Simulation summary

When alpha-Hf is calculated with PET-OMAD-S (machine-learned potential), the minimum optical phonon frequency ω_min at the Γ point (imaginary modes negative) is 76.24 cm^-1, the mean coefficient of linear thermal expansion at T = 300 K is 7.683 ppm/°C, the overall Grueneisen parameter (T = 300 K) is 1.167, the heat capacity at 300 K under constant pressure is 24.69 J/(mol K) and the third-law entropy at 298.15 K is 45.84 J/(mol K). Experimentally, it has a linear thermal expansion coefficient of 5.9 10⁻⁶/K (hcp), a Grüneisen parameter of 0.98, a heat capacity of 26.1 J/(mol K) (hcp, 293 K) and a standard entropy of 10.41 cal/(mol K) (hexagonal, 298 K). We ran PET-OMAD-S (machine-learned potential) on NiAs-type PtBi (P63/mmc) and found that its minimum optical phonon frequency ω_min at the Γ point (imaginary modes negative) is 63.02 cm^-1, its mean coefficient of linear thermal expansion at T = 300 K is 10.62 ppm/°C, its basal-plane linear expansion coefficient α⊥ at 300 K is 19.03 ppm/°C, its c-axis coefficient of thermal expansion (CTE) at 300 K is -6.214 ppm/°C, its overall Grueneisen parameter (T = 300 K) is 1.938 and its heat capacity at 300 K under constant pressure is 49.98 J/(mol K). When ScOs2 (P63/mmc) is calculated with GGA-PBEsol, the mean coefficient of linear thermal expansion at T = 300 K is 6.449 ppm/°C, the overall Grueneisen parameter (T = 300 K) is 2.013, the heat capacity at 300 K under constant pressure is 73.89 J/(mol K) and the third-law entropy at 298.15 K is 107.22 J/(mol K). When Os2AlSi (#225) is calculated with PBEsol, harmonic, at constant volume, the constant-volume heat capacity at 298 K (PBEsol, harmonic approximation) is 88.8 J/(mol K). When fcc Al (at 3 GPa) is calculated with GGA-PBEsol, the mean coefficient of linear thermal expansion at T = 300 K is 15.91 ppm/°C, the overall Grueneisen parameter (T = 300 K) is 1.913, the heat capacity at 300 K under constant pressure is 23.30 J/(mol K) and the third-law entropy at 298.15 K is 25.18 J/(mol K). When Al (Fm-3m) at ambient pressure is measured, the linear thermal expansion coefficient is 23 10⁻⁶/K (293 K, selected literature value), the Grüneisen parameter is 2.13 (at normal volume (V/V0 = 1)) and the heat capacity is 24.3 J/(mol K) (300 K). When Al (fcc, Fm-3m) at ambient pressure is measured, the standard entropy is 28.3 J/(mol K) (298 K). We ran r²SCAN, quasi-harmonic to first order, at constant pressure, with the electrons' part, if any on Na24BeTe7F12 (P-43m) and found that its r2SCAN-calculated heat capacity Cp at 300 K is 1065 J/(mol K). We ran r²SCAN+rVV10, quasi-harmonic to first order, at constant pressure, with the electrons' part, if any on CsVN2 (#227) and found that its r2SCAN-calculated heat capacity Cp at 300 K is 78.4 J/(mol K). We ran PBEsol, quasi-harmonic to first order, at constant pressure, with the electrons' part, if any on SrRu4As12 (Im-3) and found that its heat capacity at constant pressure at 300 K by PBEsol is 406 J/(mol K). When Ti (#191) (at 3 GPa) is calculated with PET-OMAD-S (machine-learned potential), the minimum optical phonon frequency ω_min at the Γ point (imaginary modes negative) is 127.2 cm^-1, the mean coefficient of linear thermal expansion at T = 300 K is 9.965 ppm/°C, the basal-plane linear expansion coefficient α⊥ at 300 K is 6.489 ppm/°C, the c-axis coefficient of thermal expansion (CTE) at 300 K is 16.92 ppm/°C, the overall Grueneisen parameter (T = 300 K) is 1.518 and the heat capacity at 300 K under constant pressure is 23.46 J/(mol K). In experiments on Ti (P6/mmm) at ambient pressure, the linear thermal expansion coefficient is 8.36 10⁻⁶/K (polycrystal, 300 K, X-ray diffraction), the linear thermal expansion coefficient is 8.44 10⁻⁶/K (polycrystal, in the basal plane, 300 K, X-ray diffraction) and the linear thermal expansion coefficient is 8.25 10⁻⁶/K (polycrystal, along c, 300 K, X-ray diffraction). In experiments on Ti (P63/mmc) at ambient pressure, the Grüneisen parameter is 1.09. In experiments on Ti (α (hcp), P63/mmc) at ambient pressure, the heat capacity is 25.3 J/(mol K) (273 to 373 K). We ran PET-OMAD-S (machine-learned potential) on VZn3 (Pm-3m) and found that its minimum optical phonon frequency ω_min at the Γ point (imaginary modes negative) is 155.9 cm^-1, its mean coefficient of linear thermal expansion at T = 300 K is 10.94 ppm/°C, its overall Grueneisen parameter (T = 300 K) is 1.485, its heat capacity at 300 K under constant pressure is 94.80 J/(mol K) and its third-law entropy at 298.15 K is 123.64 J/(mol K). When SrMg2Bi2 (#164) is calculated with r²SCAN+rVV10, harmonic, the edge wavenumber ratio ν_high/ν_low for the first gap in the r2SCAN lattice vibration spectrum (1 in the absence of a gap) is 1.07, the zero-point energy (r2SCAN) is 24.3 meV atom⁻¹ and the phonon entropy at 298 K calculated with r2SCAN is 205.5 J/(mol K). When Be3P2 (#137) is calculated with a learned potential, harmonic, on a structure that the potential relaxed and DFT didn't, the upper-to-lower edge frequency ratio of the lowest phonon band gap (machine-learning potential, 1 if no gap) is 1.03, the ZPE (MLIP) is 70.7 meV atom⁻¹ and the vibrational entropy at 298 K by a learned potential is 80.5 J/(mol K).